Formula & Symmetry & System & Theory & Result & experiment \\
\hline
Ti₃MoAl₂ & Cmmm & +1.5% biaxial strain parallel to (100) & DFT (PBEsol) & average volume per atom 16.0 A^3/atom & - \\
SrRuO₃ & P6₃/mmc & - & DFT (r2SCAN) & shear modulus 51.7 GPa; Young's modulus E 137 GPa; negative ratio of transverse to axial strain 0.33; density 6.22 g/cm3; bulk modulus 133 GPa; universal anisotropy 0.33 & SrRuO3 (Pnma): shear modulus 60.1 GPa (sound velocities), Young's modulus 161 GPa (sound velocities), Poisson's ratio 0.343 (polycrystal, 97% dense, ultrasonic pulse-echo), bulk modulus 171.5 GPa (polycrystal, speeds of sound); SrRuO3 (orthorhombic, Pnma): density 6.484 g/cm³ \\
Sm₂(Se₂O₅)₂(SeO₃) & P2₁/c & - & r2SCAN+rVV10 & formation energy from the elements -1.69 eV/atom & - \\
tetragonal SrSnO₃ & - & free holes & r2SCAN+SOC & thermopower S with 1e+18 carriers/cm³ at 300 K 743 uV/K; thermopower S with 1e+19 carriers/cm³ at 300 K 544 uV/K; thermopower S with 1e+20 carriers/cm³ at 300 K 346 uV/K; thermopower S with 1e+21 carriers/cm³ at 300 K 154 uV/K & - \\